Computed values

Ge1 Rh1 V1 in Pnma, orthorhombic was studied in r2SCAN, where its field gradient Vzz (Ge) equals 6.38 ×10²¹ V/m², its field gradient's asymmetry (Ge) equals 0.06, its quadrupole coupling size (Ge) equals 30.3 MHz and its highest NQR line (Ge) equals 5.04 MHz.
Within r2SCAN+rVV10, C30H22Cl6N6Pd in P-1 is found to have an electrons per atom (filled shells, Pd 4d) of 8.6, a band centre from the valence band top (filled shells, Pd 4d) of -1.96 eV, an electrons per atom (filled shells, C 2p) of 2.7, a band centre from the valence band top (filled shells, C 2p) of -5.15 eV, an electrons per atom (filled shells, N 2p) of 3.5 and a band centre from the valence band top (filled shells, N 2p) of -4.45 eV.
C2 Ge1 Mn6 Si1 in I-42m, tetragonal (under biaxial strain of +2% in the (001) plane) was studied in SevenNet-l3i5 (machine-learned potential), where its energy relative to the unstrained cell equals 11.47 meV/atom and its mean in-plane stress, positive in tension equals 8.093 GPa.
O6 Sc1 Y3 in R-3, rhombohedral was studied in MACE-MPA-0 (machine-learned potential), where its bulk modulus equals 140 GPa.
K1 Rb1 Se4 Te1 in Cm, monoclinic was studied in r2SCAN+rVV10, where its energy above hull equals 3 meV/atom, its cohesive energy equals 2.89 eV/atom, its density equals 4.38 g/cm³ and its formation energy with spin-orbit coupling equals -0.739 eV/atom.
Within vdW-DF3-opt2, Se3 Te2 Y4 in P-3m1, trigonal is found to have a formation energy of -1.7 eV/atom.
Sc2HfZrP4 in P2/m was studied in r2SCAN, where its elastic constant (C46) equals 29.9 GPa.
α-BaCu$_{2}$S$_{2}$ was studied in r2SCAN, where its distance to the next valence band equals 0.15 eV.
Ir1 Rh1 Sn4 in P4/mmm, tetragonal was studied in HSE06 (remark: doubtful: it includes the strain energy of another functional's geometry), where its formation energy equals -0.5 eV/atom.
Cu2 In1 Zr5 in I4/mmm, tetragonal (in the Zr$_{5}$Cu$_{2}$Al lattice) was studied in r2SCAN, where its mean distance to the nearest neighbour equals 2.859 Å and its mean distance from the In site to its 12 nearest neighbours equals 3.106 Å.
Within r2SCAN, MgCdHg2Se4 in P3m1 (-3% biaxial strain in the (0001) plane) is found to have a strain normal to the (0001) plane of 2.730 %.
Within r2SCAN, MgAu3Ga in Pmmn is found to have an absorption of a small sphere in water (400 to 700 nm) of 21 μm²/μm³ and an absorption of a small sphere in water (700 to 1350 nm) of 4.2 μm²/μm³.
Experiment gives SrH2 (Pnma) a = 6.382, b = 3.874, c = 7.322 Å (powder X-ray diffraction, on the paper's own axes). Within rev-vdW-DF2, cotunnite-type SrH2 in Pnma is found to have a lattice constant a of 6.307 Å, a lattice constant b of 3.826 Å and a lattice constant c of 7.270 Å.
Within r2SCAN, chalcopyrite BeGeAs$_{2}$ is found to have an energy above hull of 0.0 meV/atom, a cohesive energy of 3.60 eV/atom and a density of 4.86 g/cm³.
Within r2SCAN, Co3 Rh5 in R-3m, rhombohedral is found to have a bulk modulus of 239 GPa.
Ga1 Pt2 Y1 Zn1 in I-4m2, tetragonal was studied in r2SCAN, where its states at the Fermi level equals 0.44 per eV per atom.